Computed values

GdCoO3 [Pnma] was studied in r2SCAN+U, where its E above hull equals 0.0 meV per atom and its density equals 8.29 g/cc. Experimentally, it has a density of 8.397 g/cm³ (perovskite, from unit-cell volume).
Within DFT-HSE06, MgBe10C4N2 [P-4m2] is found to have a calculated min. direct gap of 2.43 eV.
Within r2SCAN+rVV10 with HSE06 band edges, Fm-3m LaS(100) on I-42m Cu2WS4(001), fit 2 (remark: this method failed a lab check: a barrier's change between two metals on one substrate) is found to have an Ec − EF at the interface of 0.369 eV and an EF − Ev at the interface of 1.93 eV.
Within PET-MAD-S 1.6 (machine-learned potential), FrBr2 [C2/m] (remark: without LO-TO splitting) is found to have a maximum zone-center phonon frequency (no LO-TO splitting) of 224 cm^-1.
Within DFT-r2SCAN, MgAgIn [P-62m] is found to have a compression modulus of 61 GPa.
Within DFT-r2SCAN, ScMgAuAl [F-43m] is found to have a N(EF) including spin-orbit coupling of 0.32 per eV per atom.
the Cu3NbSe4 (100) [P-43m]/Ge (100) [Fd-3m] interface was studied in r2SCAN+rVV10, where its shortest interatomic distance across the interface equals 2.42 Å.
Within DFT-PBEsol, Ga5N2As3 [R3m] (on the lattice of Ga5N2P3) is found to have an electronic density of states near the Fermi level (within about 0.2 eV) of 0.059 states/eV per atom.
The (10-1) facet of CoTi2O2(PO4)2 [P21/c] (O-terminated, with O, O, half a plane of P, O, O and Ti beneath) was studied in r2SCAN+U, where its displacement of surface oxygen atoms away from the middle of the slab equals 0.25 Å.
Within r2SCAN+rVV10, Ba2CuP2 [C2/m] is found to have a small-sphere absorption in water over the 400–700 nm range of 11 μm²/μm³ and a small-sphere absorption in water over the 700–1350 nm range of 2.3 μm²/μm³.
Within DFT-r2SCAN, PtAg8Au2 [Immm] is found to have a colour parameter L* of 86, an a* (CIELAB colour) of -1, a b* of 8 and a colour coordinate C* (CIELAB) of 8.
Within r2SCAN+rVV10, Rb4Zr6BCl18 [C2/m] is found to have a width of the fully spin-polarized energy window below the VBM of 0.10 eV and an opposite-spin conduction band edge above the CBM of 1.07 eV.
Within DFT-PBEsol, Ca2Au [Cmce] (-1% uniaxial strain along [100]) (remark: without LO-TO splitting) is found to have a maximum zone-center phonon frequency (no LO-TO splitting) of 176 cm^-1.
Mg2MnF6 [P42/mnm] was studied in HSE06, on the structure from r2SCAN+U, where its electronic part of the relative permittivity (εel) equals 2.04.
Within HSE06 + SOC, electrons as charge carriers in Ca3Si2P4 [P21/c] is found to have a maximum S²σ/τ at 300 K of 12 ×10¹⁰ W/(m K² s), a maximum S²σ/τ at 600 K of 28 ×10¹⁰ W/(m K² s) and a maximum S²σ/τ at 900 K of 45 ×10¹⁰ W/(m K² s).
LiAgCaI4 [Imma] was studied in r2SCAN+rVV10, where its E above hull equals 17 meV per atom, its cohesive energy (E_coh) equals 3.07 eV per atom, its density equals 4.52 g/cc and its E_form (SOC) equals -1.225 eV per atom.
MoxW1−xSe2 (x = 0.5)/ZrNCl bilayer was studied in r2SCAN+rVV10, where its E_bind equals 14.4 meV/Å², its interfacial distance equals 3.47 Å and its interface dipole equals 0.139 eV.
Ag2CuBr4 [I-42m] was studied in DFT-HSE06, where its calculated min. direct gap equals 1.49 eV.
Cs3ZnCl5 [I4/mcm] was studied in r2SCAN+rVV10, where its maximum phonon frequency equals 310 cm^-1, its maximum longitudinal phonon frequency at the Gamma point equals 310 cm^-1, its first moment of the normalized phonon density of states equals 113 cm^-1, its θD (from mean phonon frequency) equals 217 K, its width of the largest phonon bandgap equals 136 cm^-1 and its zero-point energy equals 21.1 meV per atom.
A neutral lanthanum-on-sodium antisite (La(Na)) (site 1 of 2) in KNa2LaCl6 [R3] (30-atom cell, from the pure elements) was studied in MACE-MPA-0 (machine-learned potential), where its energy of formation equals 0.77 eV.
Na3AcNp2Te6 [C2/m] was studied in r2SCAN+rVV10, where its principal EFG component Vzz at the Ac site equals 5.45 ×10²¹ V/m² and its η of the EFG at Ac equals 0.22.
CaMgTe2 [Pmmn] was studied in r2SCAN+rVV10 shifted to the HSE06 gap, where its n∞ equals 2.60, its electronic part of the relative permittivity (εel) equals 6.78, its optical constant n at 589 nm equals 2.82, its optical birefringence (λ → ∞) equals 0.015, its birefringence value (Δn) at λ = 589 nm equals 0.031 and its direct-transition absorption onset at α = 1 × 10⁴ cm⁻¹ equals 3.22 eV.
Within PET-OMat-S (machine-learned potential), MgTiCdGa [Pmmm] is found to have an average volume per atom of 18.2 Å^3/atom.
ZrAs [Fm-3m] was studied in r2SCAN with the coupling to phonons, where its Sommerfeld constant γ from r2SCAN equals 4.57 mJ/(mol K²).
The (11-20) facet of NiPtO3 [R-3] (5.1 Å film) was studied in DFT-PBEsol (remark: not the ground state; doubtful), where its surface energy σ equals 1.15 J m⁻².
Ag3AuSn6 [P21/c] was studied in DFT-r2SCAN, where its calculated energy gap including spin-orbit interaction equals 0.00 eV.
GaN was studied in r2SCAN+D4, where its average volume per atom equals 11.3 Å^3/atom. When GaN (P63mc) is measured, the volume is 11.52 Å³/atom (diffraction).
Within DFT-HSE06, Sr on La's site next to Y on La's site in hexagonal La2O3 [P-3m1] is found to have an acceptor ionization energy (0/1-) of 0.66 eV and a charge-state transition level (0/1-) under the CBM of 4.65 eV.
OsTlOCl4 [C2/m] was studied in r2SCAN+rVV10, where its E_f equals -0.98 eV per atom.
Fe2Ni8In [C2/m] was studied in DFT-r2SCAN, where its average Bader charge of Fe equals 0.46 e, its average Bader charge of Ni equals -0.17 e and its average Bader charge of In equals 0.48 e.
Cs3AtO4 [Imm2] was studied in r2SCAN+rVV10, where its average volume per atom equals 25.2 Å^3/atom.
Cs3Ir2O6 [R-3] was studied in DFT-r2SCAN, where its effective density of states in the valence band at 300 K equals 7.7e+20 per cm³, its separation of the two highest valence bands in the VBM spin channel equals 0.00 eV and its absolute VBM↑–VBM↓ separation equals 0.00 eV.